Computed values

r²SCAN with HSE06 band edges gives B vacancy in SnB4O7 (Pmn21) (site 4b at 0.25 0.82 0.91) (remark: further charges may be stable) an acceptor ionization energy (0/-1) of 0.67 eV, an acceptor level (0/-1) below Ec of 4.12 eV, a double acceptor level (-1/-2) above Ev of 1.03 eV, a double acceptor level (-1/-2) below Ec of 3.77 eV, a triple acceptor level (-2/-3) above Ev of 1.36 eV and a triple acceptor level (-2/-3) below Ec of 3.43 eV.
DD-RSH-CAM gives Zr_Sr in orthorhombic perovskite strontium zirconate (Pnma) (remark: further charges may be stable) a double donor level (+2/+1) above Ev of 5.77 eV, a double donor level (+2/+1) below Ec of 0.82 eV, a donor level (+1/0) above Ev of 5.91 eV and a donor ionization energy (+1/0) of 0.69 eV.
r2SCAN gives NbGa₂O₅ (Pc) a calculated minimum vertical gap between the valence and conduction bands of 1.48 eV.
r²SCAN+U predicts that Mn₂CsO₄ (Pmmn) has an effective density of states in the valence band at 300 K of 8.2e+19 cm^-3, an energy separation to the next valence band of the same spin of 0.00 eV and an energy separation between the spin-up and spin-down valence-band maxima of 1.59 eV.
r2SCAN gives YScCS (R3m) an elastic stiffness C11 of 229 GPa, an elastic stiffness C12 of 71.2 GPa, an elastic stiffness C13 of 61.0 GPa, an elastic stiffness C33 of 232 GPa, an elastic stiffness C44 of 88.4 GPa and an elastic stiffness C14 of 8.9 GPa.
r²SCAN+rVV10 gives C₁₉H₁₂F₆O (Pc) a calculated E_gap of 1.96 eV.
r²SCAN+U shifted to the HSE06 gap predicts that SnCrRb₂F₆ (C2/m) has a direct-transition absorption onset at α = 1 × 10⁴ cm⁻¹ of 3.44 eV, a calculated energy difference ΔE (absorption onset minus band gap) of 0.18 eV, a direct-transition absorption onset at α = 10 × 10⁴ cm⁻¹ of 4.34 eV, an α_direct at λ = 589 nm of 0.00 per μm and a theoretical maximum power conversion efficiency of a 0.5 μm thick solar cell from direct absorption of 0.8 %.
Experimentally, VMoO5 (P4/n) has a volume of 13.30 Å³/atom (diffraction). HSE06 gives vanadyl molybdate (P4/n) a volume per atom of 14.7 Å³ per atom.
r2SCAN predicts that Ir₃NpK₂O₁₂ (R3̄m) has a plasma frequency of 1.78 eV, an rms Fermi velocity ⟨v_F²⟩^(1/2) of 2.95 ×10⁵ m/s, a resistivity–mean free path product (ρλ) of 50.4 ×10⁻¹⁶ Ω m², a lowest free-carrier plasma energy of 0.62 eV, a maximum plasma energy ħω_p of 2.14 eV and a ρ × λ (best axis) of 35.6 ×10⁻¹⁶ Ω m².
PBEsol gives BaSr3Al8 (P3m1) (on the lattice of BaCa3Al8) a phonon-induced electrical resistivity parallel to the basal plane at 300 K of 26.12 uOhm cm, a c-axis ρe-ph at 300 K of 38.34 uOhm cm, an electron-phonon interaction constant lambda of 0.410 and an electron mean free path (EMFP) at 300 K of 6.470 nm.
r²SCAN with HSE06 band edges predicts that a HfRh/O-terminated diamond(111) stack (remark: this method failed its lab check) has an n-type Schottky barrier height of 3.21 eV and a p-type Schottky barrier height of 2.09 eV.
r²SCAN+rVV10 gives an orthorhombic SrY₂O₄(001)/cubic SiGe(110) stack a W_sep of 1.48 J m⁻², a shortest nearest-neighbor distance across the interface of 1.71 angstrom and a dipole-induced potential shift at the interface of -2.23 eV.
r²SCAN + SOC gives C₁₂H₁₆Cl₂N₂Si (P1̄) a SOC-induced valence-band spin splitting of 0.00 meV, a VB spin-splitting coefficient α of 0.00 eV Å, a spin-orbit-induced spin splitting in the conduction band of 0.00 meV and a conduction band spin splitting parameter αc of 0.00 eV Å.
r2SCAN predicts that RuCo₂La (R3m) has an electric field gradient (EFG) Vzz at lanthanum nuclei of -14.1 ×10²¹ V/m², an electric field gradient asymmetry η at the lanthanum nucleus of 0.00, a magnitude of the La quadrupole coupling constant of 70.3 MHz, a La NQR frequency ν_NQR (highest line) of 15.1 MHz, an electric field gradient (EFG) Vzz at ruthenium nuclei of 8.68 ×10²¹ V/m² and an electric field gradient asymmetry η at the ruthenium nucleus of 0.00.
r²SCAN+rVV10 gives trigonal Se (P3121) (at 300 K) a median mean free path of heat-carrying phonons of 12 nm, a κ-weighted median phonon speed of 1.8 km s⁻¹ and a median heat-carrier lifetime of 6.3 ps.
PET-OMat-S (machine-learned potential) gives LaGa2Si2 (P-3m1) a lowest zone-center optical phonon frequency (negative if imaginary) of 83.70 1/cm.
r²SCAN+rVV10 with HSE06 band edges predicts that Te on Zn's site in Cd4ZnTe5 (R3m) has a 0–0 transition energy for hole capture starting from charge state -1 of 1.25 eV, a reorganization energy for hole capture by the q = -1 defect of 0.62 eV, an average phonon energy ⟨ħω⟩ for hole trapping at a defect of charge -1 of 10 meV, a lower bound on the HR factor for hole capture at charge -1 of 59.2, a classical barrier height Eb for nonradiative h⁺ capture at q = -1 of 0.16 eV and a photoluminescence peak energy for radiative recombination of a valence-band hole with the defect in charge state -1 of 0.63 eV.
r2SCAN predicts that Cs2SiH4F2 (C2/m) has a mean atoms-in-molecules (AIM) charge on Cs of 0.86 e, a mean atoms-in-molecules (AIM) charge on Si of 3.01 e, a mean atoms-in-molecules (AIM) charge on H of -0.73 e and a mean atoms-in-molecules (AIM) charge on F of -0.91 e.
r²SCAN+rVV10 gives CaLaTeSe (R3m) a bare intraband plasma frequency ħω_p of 3.48 eV, a minimum unscreened plasma energy over polarizations of 3.03 eV, an energy of the lowest plasmon mode of 1.46 eV, a transparency window width above the plasmon energy of 0.00 eV, a solar absorptivity of the opaque material of 66 % and a daylight transmittance of a 10 nm film of 80 %.
r²SCAN with HSE06 band edges predicts that Oᵢ in orthorhombic tungsten trioxide (Pbcn) (remark: further charges may be stable) has a 0–0 transition energy for hole capture starting from charge state 0 of 1.67 eV, a reorganization energy for hole capture by the q = 0 defect of 1.16 eV, an average phonon energy ⟨ħω⟩ for hole trapping at a defect of charge 0 of 35 meV, a lower bound on the HR factor for hole capture at charge 0 of 33.0 and a classical barrier height Eb for nonradiative h⁺ capture at q = 0 of 0.06 eV.
r²SCAN+rVV10 predicts that amorphous Zn50In40Sn10 oxide (remark: a learned potential made the glass) has a mass density of 6.28 g/cm3.
GFN1-xTB (tight binding) predicts that Al₅GaP₄As₂ (Cm) has a lowest zone-center optical phonon frequency (negative if imaginary) of 59.31 1/cm.
r²SCAN+rVV10 predicts that Ca₃Na₂Br₈ (C2/m) has a hole effective mass at 12° from the normal to the bc plane of 1.5 m_0, a hole effective mass along the b axis of 7.8 m_0 and an effective mass of holes at 12° to the c-axis of 8.1 m_0.
r2SCAN predicts that Pt₅FeSb (P4/mmm) has a 3d-projected electron count per Fe site in the occupied bands of 6.3, an occupied Fe 3d band centre relative to EF of -4.34 eV, a 5d-projected electron count per Pt site in the occupied bands of 9.0, an occupied Pt 5d band centre relative to EF of -3.62 eV, a 5s-projected electron count per Sb site in the occupied bands of 1.6 and an occupied Sb 5s band centre relative to EF of -10.71 eV.
r2SCAN predicts that ZnY₂S₄ (Pnma) has a mean energy of the longitudinal polar phonons of 39 meV.
r2SCAN predicts that Ru as a dilute alloying solute in niobium (remark: it replaces Nb) has an enthalpy of solution from the pure element of -1.08 eV, a solution energy referenced to the solute chemical potential at saturation of 0.09 eV, a ΔV of -5.7 Å³ per solute atom and a strongest impurity–vacancy binding energy (vacancy on a neighbouring site) of 0.28 eV.
r2SCAN predicts that La5Rh2Ag (I4/mcm) has an electric field gradient (EFG) Vzz at rhodium nuclei of 2.91 ×10²¹ V/m², an electric field gradient asymmetry η at the rhodium nucleus of 0.94, an electric field gradient (EFG) Vzz at silver nuclei of -5.14 ×10²¹ V/m² and an electric field gradient asymmetry η at the silver nucleus of 0.00.
r²SCAN shifted to the HSE06 gap gives Nb₁₃AgO₃₃ (C2) a n (λ = 589 nm, E at 7° to a) of 2.18, a refractive index along the b axis at 589 nm of 2.22 and a refractive index at 589 nm nearly normal to the ab plane of 2.27.
HSE06 gives Zr₂HfLu (Cmmm) (on the lattice of ScHfZr2) a calculated E_gap of 0.00 eV.
HSE06 predicts that Ca₃AsCl₃ (Pm3̄m) has a calculated E_gap of 2.73 eV.
r2SCAN predicts that Li3Pd2H4 (C2/m) has a modulus of rigidity of 32 GPa and a Young's modulus E of 77 GPa.
r2SCAN gives PtRh₂Ni₆La₃ (R3̄m) a μ_0M_s of 0.14 T and a spin polarization at the Fermi level of -43 %.